First-principles data

* ordered Mg0.5Zn0.5Se in No. 156, (0001) in-plane biaxial strain of -1.5%: DFT (PBE) reciprocal of the direction-averaged inverse hole effective mass 0.347 mₑ
* KClO4 in No. 15: r2SCAN meta-GGA density 2.61 g/cm³, cohesive energy per atom 2.98 eV/atom; vs experiment: KClO4 (rhombic, Pnma): density = 2.52 g/cm³ (283 K)
* PdAs2 in C2/c: r2SCAN+rVV10 (remark: without LO-TO splitting) maximum zone-center phonon frequency (no LO-TO splitting) 270 cm^-1
* AlLuC in No. 63: DFT (PBEsol) ρ_el-ph (T = 300 K, lowest-resistivity direction) 11.29 μΩ cm, electrical resistivity anisotropy ratio (max/min) 1.79, electron-phonon resistivity at 77 K in the Ziman approximation 1.51 μΩ cm, temperature coefficient of the phonon-limited resistivity at 300 K 0.46 % per K, electron mean free time in the Drude model at 300 K 33.0 fs, PBEsol plasma energy 3.05 eV
* HfSiTe in No. 129: DFT (PBE) ΔH_f -0.7 eV/atom
* Ru3ULa3 in No. 161: r2SCAN meta-GGA ΔH_f -0.3 eV/atom
* ZnLiKS2 in No. 156: r2SCAN meta-GGA ΔH_f -1.3 eV/atom
* PaLaRa2O6 in No. 14: HSE06 hybrid DFT calculated direct gap E_g^dir 5.32 eV
* Li3TlSnSe4 in P-43m: r2SCAN meta-GGA density 4.10 g/cm³, energy above the convex hull of competing phases 64 meV/atom, cohesive energy per atom 3.14 eV/atom
* TaHf2C2N in No. 164: PET-OMAD-S (machine-learned potential) incompressibility 263 GPa
* In2N in No. 156: r2SCAN+rVV10, for the best-conducting or the mean polarisation lowest plasmon energy ħω_p (highest-conductivity or averaged polarization) 13.81 eV
* SnLu2Te4 in No. 12: r2SCAN+rVV10 density 6.89 g/cm³, energy above the convex hull of competing phases 50 meV/atom, cohesive energy per atom 4.38 eV/atom
* CoMo4B3 in No. 140: DFT (PBE) average volume per atom 11 A^3/atom
* Mg2Si in No. 225: PBE0 calculated lowest direct bandgap 3.210 eV; vs experiment: smallest direct gap = 2.17 eV (roughly, at 77 K, by reflectivity)
* Ga2SrS4 in No. 70: r2SCAN meta-GGA density 3.56 g/cm³, energy above the convex hull of competing phases -51 meV/atom, cohesive energy per atom 4.13 eV/atom
* ordered Cs0.5K0.5F in No. 166, external pressure of 2 GPa: DFT (PBEsol) G_VRH 15.89 GPa, VRH-averaged elastic modulus E 41.90 GPa, C11 58.18 GPa, C12 24.66 GPa, C13 31.77 GPa
* hcp Mg in No. 194: DFT (PBE) resistivity–mean free path product in the basal plane 9.790 10⁻¹⁶ Ω m², (ρλ)_c 8.801 10⁻¹⁶ Ω m², G_VRH 22.11 GPa, VRH-averaged elastic modulus E 55.66 GPa, C11 67.16 GPa, C12 25.82 GPa; vs experiment: shear modulus = 16.6 GPa (300 K), Young's modulus = 44 GPa (tensile), C11 = 59.7 GPa (experimental value quoted from the AIP Handbook), C12 = 26.1 GPa (hcp)
* Ni2Ga3 in No. 164: DFT (PBEsol) average volume per atom 13 A^3/atom; vs experiment: volume = 13.89 Å³/atom (diffraction)
* Ra2ZnSi in P63/mmc: PBEsol with the coupling to phonons γ 8.34 mJ/(mol K²)
* BaCs3SbTe in No. 156: r2SCAN meta-GGA calculated VBM–CBM gap 1.8 eV
* ReNbLa2N6 in No. 4: r2SCAN+rVV10 ΔH_f -1.2 eV/atom
* GaK3O3 in No. 12: r2SCAN+rVV10 average volume per atom 17 A^3/atom
* PdCs2Cl6 in No. 225: r2SCAN+rVV10 average volume per atom 29 A^3/atom
* NbTaC in No. 156: DFT (PBEsol) electronic density of states near the Fermi level (within about 0.2 eV) 0.306 states/eV per atom, avg. Fermi velocity v_F 3.486 10⁵ m/s, G_VRH 125.1 GPa, VRH-averaged elastic modulus E 322.3 GPa, C11 463.6 GPa, C12 159.1 GPa
* Sn4TlSbO12 in No. 18: r2SCAN, averaged at 300 K ⟨m_h*⟩ 6.75 mₑ
* WSe2 (dopant: Nb, doping density: 10^20.55/cm³, growth: 900 °C at anion share 0.5): HSE06 defect energies with mass action (remark: an upper limit) log10 of the number of compensating elementary charges per cm³ 12
* NbInBa2O6 in No. 225: HSEsol calculated lowest direct bandgap 5.131 eV
* OsMnB4 in No. 187: DFT (PBE) density 9.50 g/cm³, energy above the convex hull of competing phases -22 meV/atom, cohesive energy per atom 6.54 eV/atom, DOS at E_F 0.18 per eV per atom
* YScRh5P2 in P4/mmm: r2SCAN meta-GGA ΔH_f -1.1 eV/atom
* ordered Ga0.75Al0.25P in No. 160: DFT (PBEsol) reciprocal of the direction-averaged inverse hole effective mass 0.234 mₑ, G_VRH 51.30 GPa, VRH-averaged elastic modulus E 128.3 GPa, C11 163.1 GPa, C12 51.74 GPa
* MgS2 in Pnnm: time-dependent LDA position of the main maximum of −Im(1/ε) in TD-DFT 19.0 eV
* Bi2MgI2 in R-3m, temperature: 300, bands: hse06, carriers: holes, doping: 19: strained cells' levels (r2SCAN, without spin-orbit coupling) DP constant for holes 3.3 eV